Computed values

| crystal | space group | system | theory | remark | result | lab value |
|---|---|---|---|---|---|---|
| Sn3As2S6 | #147 | conduction electrons | r²SCAN with spin–orbit coupling | The undoped crystal's own electrons and holes change the coefficient by 10 μV/K or more up to 10¹⁹ per cm³ at 600 K and up to 10¹⁹ at 900 K, and the second set's often at heavier doping and lower temperature too. Those values, of which some even have their sign reversed, hang on the gap, and on giving electrons and holes the same relaxation time. r2SCAN usually makes a gap too narrow. HSE06 gives these bands a gap of 0.76 eV | Seebeck coefficient at 600 K (doping 1e+18 per cm³) -230 μV/K; Seebeck coefficient at 600 K (doping 1e+19 per cm³) -519 μV/K; Seebeck coefficient at 600 K (doping 1e+20 per cm³) -335 μV/K; Seebeck coefficient at 600 K (doping 1e+21 per cm³) -148 μV/K | - |
| silver palladium bromide (Ag2PdBr8) | #12 | - | r²SCAN+rVV10 | - | formation energy -0.23 eV/atom | - |
| rubidium tetratitanate | #12 | - | DFT-r2SCAN | - | energy above hull 0.0 meV/atom; cohesive energy 6.16 eV/atom; density 4.01 g/cm³ | - |
| Sc-Mg-Al compound Sc6MgAl5 | #65 | - | DFT-r2SCAN | - | interband ε2 (0.5 eV) 12; interband ε2 (0.75 eV) 12; interband ε2 (1 eV) 15; interband ε2 (1.25 eV) 23; interband ε2 (1.5 eV) 34; interband ε2 (2 eV) 29 | - |
| zinc selenide | #225 | - | HSE06 with spin–orbit coupling | - | undoped conductivity over relaxation time (300 K) 39 ×10¹⁸ per Ω m s; undoped conductivity over relaxation time (600 K) 49 ×10¹⁸ per Ω m s; undoped conductivity over relaxation time (900 K) 61 ×10¹⁸ per Ω m s | - |
| niobium cobalt germanide (Nb5Co4Ge) | #12 | - | DFT-r2SCAN | the magnetic order is undecided | net magnetic moment 0.33 μB/atom | - |
| Zn3Hg2S2Te3 | #160 | - | DFT-PBEsol | - | volume 26.8 Å³/atom | - |
| Ba2YFe3O8 | P4/mmm | -1.5% biaxial strain in the (100) plane | DFT-PBEsol | - | net magnetic moment 0.75 μB/atom | - |
| B2 ZnY | Pm-3m | - | DFT-PBEsol | - | density of states within about 0.2 eV of the Fermi level 1.134 states/eV per atom; mean Fermi velocity 2.932 10⁵ m/s; shear modulus (Hill average) 35.26 GPa; Young's modulus (Hill average) 89.95 GPa; elastic constant C11 97.06 GPa; elastic constant C12 51.69 GPa | C11 = 94 GPa, C12 = 46.5 GPa (single crystal, single-crystal measurement) |
| Y3Zn2 | Cmmm | - | DFT-PBEsol | - | formation energy -0.21 eV/atom | - |
| ZrHfCN | #160 | - | DFT-r2SCAN | - | states at Fermi level with spin-orbit coupling 0.24 per eV per atom; cohesive energy with spin-orbit coupling 7.54 eV/atom | - |
| Ba2GeTe2Se2 | #11 | - | HSE06 with spin–orbit coupling | - | undoped carriers of each sign (900 K) 1.3e+16 per cm³ | - |
| Ta-Au compound TaAu2 | #191 | (20-21) surface | r²SCAN+rVV10 | - | surface energy 2.20 J/m2 | - |
| strontium bismuth titanate | #36 | - | DFT-r2SCAN | - | nearest neighbours (Ti–O) 1.76 Å; nearest neighbours (Bi–O) 2.18 Å; nearest neighbours (Sr–O) 2.51 Å | - |
| La-Rh-Ga compound La3RhGa3 | #12 | - | DFT-r2SCAN | - | states at the Fermi level per eV per atom of its element (La 5d) 0.74; states at the Fermi level per eV per atom of its element (La 4f) 0.090; states at the Fermi level per eV per atom of its element (Rh 4d) 0.41; states at the Fermi level per eV per atom of its element (Ga 4s) 0.029; states at the Fermi level per eV per atom of its element (Ga 4p) 0.54 | - |
| Mg-Hf-Zr compound Mg2Hf2Zr | #139 | - | DFT-r2SCAN | - | states at the Fermi level 0.66 per eV per atom | - |
| rubidium chromium fluoride (Rb3CrF7) | #127 | - | r²SCAN+U | - | Curie Weiss temperature -0.48 K | - |
| Cs-Na-Bi compound CsNaBi | #2 | - | r²SCAN+rVV10 | - | distance to the next valence band 0.23 eV | - |
| NbIr8 | I4/mmm | - | DFT-r2SCAN | - | elastic constant (C11) 667 GPa; elastic constant (C12) 146 GPa; elastic constant (C13) 249 GPa; elastic constant (C33) 569 GPa; elastic constant (C44) 260 GPa; elastic constant (C66) 173 GPa | - |
| Sc2IrSn | P4/mmm | - | DFT-r2SCAN | - | elastic constant (C11) 205 GPa; elastic constant (C12) 48.6 GPa; elastic constant (C13) 75.1 GPa; elastic constant (C33) 125 GPa; elastic constant (C44) 35.8 GPa; elastic constant (C66) 38.0 GPa | - |
| Mn2La2O3Te2 | #71 | - | DFT-r2SCAN | doubtful | hole mass (harmonic mean over directions) 1.157 m_e | - |
| Ti-Nb-Zn compound Ti3NbZn2 | #123 | - | PET-OMat-S (machine-learned potential) | - | elastic constant C44 63.42 GPa; Poisson's ratio (Hill average) 0.364 | - |
| β-Al0.75Ga1.25O3/β-Ga2O3 on β-Ga2O3(−201) | - | - | a dielectric-dependent hybrid with spin–orbit coupling | this method failed a lab check: barrier for holes | hole barrier from the first layer into the second -0.0873 eV | - |
| CuAu(101) on La-ended La2SiO5(010) (X1 oxyorthosilicate structure) | - | - | r²SCAN+rVV10 with HSE06 band edges | - | electron barrier 2.46 eV | - |